Calculated properties

| crystal | space group | experimental value | functional | result |
|---|---|---|---|---|
| rhombohedral potassium lead tin oxide K₂PbSnO₃ | #160 | - | HSE06 | theoretical least direct gap 2.07 eV; density 4.80 g/cm³ |
| MnGa2O4 | Imma | - | r2SCAN+U | theoretical least direct gap 0.40 eV |
| orthorhombic palladium platinum selenide PdPtSe₂ | #53 | - | HSE06 | theoretical least direct gap 0.84 eV |
| CsCuHgSe2 | I-4m2 | - | HSE06 | theoretical least direct gap 1.36 eV |
| vacancy-ordered double perovskite Cs₂TeCl₆ | #225 | optical gap = 2.51 eV (powder, optical absorption edge) | HSE06 | theoretical least direct gap 3.52 eV; theoretical band gap with spin-orbit coupling 3.17 eV |
| Na3LuSb2 | P-3m1 | - | r2SCAN | theoretical least direct gap 0.98 eV |
| Mg4P2Po | Fd-3m | - | r2SCANh | theoretical least direct gap 2.12 eV; density 3.46 g/cm³ |
| orthorhombic lithium chloride LiCl | #62 | LiCl (rock-salt, Fm-3m): band gap = 9.5 eV (approximate) | r2SCAN | theoretical least direct gap 6.63 eV |
| Fe(OH)Cl2·H2O | P1 | - | HSE06+D3 | theoretical least direct gap 3.22 eV; density 2.51 g/cm³ |
| tetragonal thallium copper oxide TlCuO | #82 | - | HSE06 | theoretical least direct gap 1.73 eV |
| rhombohedral rhodium fluoride RhF₆ | #148 | - | HSE06 | theoretical least direct gap 2.83 eV |
| trigonal Cs2 O3 Te1 | #150 | - | HSE06 | theoretical least direct gap 4.87 eV |